formula	symmetry	method	result	experiment
Sr₃AlAs₃	Cmce, #64	DFT-r2SCAN	modulus of elasticity in shear 26 GPa; modulus of elasticity 66 GPa	-
LiMgMnIn₁₄As₁₆	C2, #5	DFT-r2SCAN	modulus of elasticity in shear 25 GPa; modulus of elasticity 66 GPa	-
BaAg₂SiO₄	I222, #23	DFT-r2SCAN	modulus of elasticity in shear 29.6 GPa; modulus of elasticity 80.3 GPa; Poisson's coefficient ν 0.35; D_calc 6.28 g/cc; K 90.0 GPa; A^U 0.52	-
C₉H₁₀O₂	P2₁, #4	r2SCAN+rVV10	modulus of elasticity in shear 5.6 GPa; modulus of elasticity 14.5 GPa; Poisson's coefficient ν 0.30; D_calc 1.35 g/cc; K 12.2 GPa; A^U 1.2	-
Hf₂Ni₃Zn	P4mm, #99	DFT-r2SCAN	modulus of elasticity in shear 57.4 GPa; modulus of elasticity 154 GPa; Poisson's coefficient ν 0.34; D_calc 11.4 g/cc; K 158 GPa; A^U 1.1	-
Nb₃Ru	P4/mmm, #123	DFT-r2SCAN	modulus of elasticity in shear 84.2 GPa; modulus of elasticity 224 GPa; Poisson's coefficient ν 0.33; D_calc 9.44 g/cc; K 215 GPa; A^U 0.66	-
Sr₂GaZrS₅	Cmc2₁, #36	DFT-r2SCAN	modulus of elasticity in shear 27.3 GPa; modulus of elasticity 69.7 GPa; Poisson's coefficient ν 0.28; D_calc 3.98 g/cc; K 51.4 GPa; A^U 0.49	-
Y5GeBi4	I4/m	r2SCAN+rVV10	modulus of elasticity in shear 31.9 GPa; modulus of elasticity 81.6 GPa; Poisson's coefficient ν 0.28; D_calc 7.51 g/cc; K 62.1 GPa; A^U 1.9	-
LAO	Cmcm, #63	DFT-r2SCAN	modulus of elasticity in shear 59.1 GPa; modulus of elasticity 152 GPa; Poisson's coefficient ν 0.29; D_calc 4.80 g/cc; K 117 GPa; A^U 0.41	LaAlO3 (perovskite, R-3c): density 6.532 g/cm³ (from unit-cell volume); LaAlO3 (rhombohedral perovskite, R-3c): bulk modulus 177 GPa (XRD)
L10-ordered MnGa	-	DFT-r2SCAN	modulus of elasticity in shear 69 GPa; modulus of elasticity 168 GPa	-
Y₂AgCd	P4/mmm, #123	DFT-r2SCAN	modulus of elasticity in shear 29 GPa; modulus of elasticity 75 GPa	-
ScTe₅	P-1, #2	DFT-r2SCAN	modulus of elasticity in shear 12 GPa; modulus of elasticity 29 GPa	-